LuNi2Pb (Fm-3m) was studied in DFT (r2SCAN), where its volume equals 16.6 Å³/atom.

monoclinic AgNiCl$_{4}$ (P2/m, No. 10) was studied in r2SCAN+rVV10, where its volume equals 21.4 Å³/atom.

Within optB86b-vdW, trigonal HfZr$_{2}$B$_{4}$Cl$_{2}$ (P$\bar{3}$m1, No. 164) is found to have a volume of 13.5 Å³/atom.

monoclinic Li$_{2}$Ni$_{3}$F$_{12}$ (P2, No. 3) was studied in DFT (r2SCAN), where its volume equals 10.6 Å³/atom.

Within DFT-PBEsol, orthorhombic La$_{2}$Pt (Pnma, No. 62) is found to have a volume of 27.5 Å³/atom.

tetragonal IrPtSi$_{2}$ (P4/mmm, No. 123) was studied in DFT-PBEsol, where its volume equals 13.6 Å³/atom.

Experimentally, LiMg2Ga (Fm-3m) has a volume of 17.72 Å³/atom (diffraction). Within DFT (r2SCAN), tetragonal LiMg$_{2}$Ga (I4/mmm, No. 139) is found to have a volume of 18.5 Å³/atom.

As measured, TaNi2Ga (Fm-3m) has a volume of 13.05 Å³/atom (diffraction). Within PET-OMAD-S (machine-learned potential), Heusler TaNi$_{2}$Ga is found to have a volume of 12.9 Å³/atom.

tetragonal CsIr$_{2}$As$_{2}$ (I4/mmm, No. 139) was studied in r2SCAN+rVV10, where its volume equals 23.5 Å³/atom.

Ba2Mn3AsP3 (Imm2) was studied in DFT (r2SCAN), where its volume equals 22.6 Å³/atom.

Within r2SCAN+U, Na5Co7F24 (P-1) is found to have a volume of 12.3 Å³/atom.

Measurements on HfNiSn (F-43m) find a volume of 18.77 Å³/atom (diffraction). Within PW91, half-Heusler hafnium nickel tin is found to have a volume of 19.0 Å³/atom.

MoSi2-type OsAl$_{2}$ was studied in DFT (LDA), where its volume equals 13.5 Å³/atom.

Within DFT-PBE, V13Ga3 (Fm-3) is found to have a volume of 13.6 Å³/atom.

Within r2SCAN+rVV10, tetragonal CsAgTe (P4/nmm, No. 129) is found to have a volume of 34.8 Å³/atom.

trigonal Cu$_{3}$Zn$_{2}$V$_{2}$O$_{10}$ (P$\bar{3}$m1, No. 164) was studied in DFT (r2SCAN), where its volume equals 17.4 Å³/atom.

Within r2SCAN+rVV10, tetragonal Sc$_{2}$O$_{2}$Se (I4/mmm, No. 139) is found to have a volume of 14.6 Å³/atom.

tetragonal Tl$_{2}$NiSiSe$_{4}$ (I4/mcm, No. 140) was studied in r2SCAN+rVV10, where its volume equals 25.0 Å³/atom.

Experimentally, MgS (Fm-3m) has a volume of 17.61 Å³/atom (diffraction). rock-salt magnesium sulfide was studied in PET-OMAD-S (machine-learned potential), where its volume equals 17.4 Å³/atom.

As measured, SnTe (Fm-3m) has a volume of 31.45 Å³/atom (diffraction). Within DFT-PBE, rock-salt tin telluride (Fm$\bar{3}$m, No. 225) is found to have a volume of 32.7 Å³/atom.

Within DFT-PBE, Cs2KPdAu (P63/mmc) is found to have a volume of 42.8 Å³/atom.

Within DFT (LDA), tetragonal ordered BeSe$_{0.5}$S$_{0.5}$ (P$\bar{4}$m2, No. 115) is found to have a volume of 15.1 Å³/atom.

Mn2TlSbTe (I4mm) was studied in hybrid DFT (HSE06), where its volume equals 30.5 Å³/atom.

Within r2SCAN+rVV10, monoclinic ordered Zr$_{0.5}$Ti$_{0.5}$S$_{3}$ (Pm, No. 6) is found to have a volume of 19.8 Å³/atom.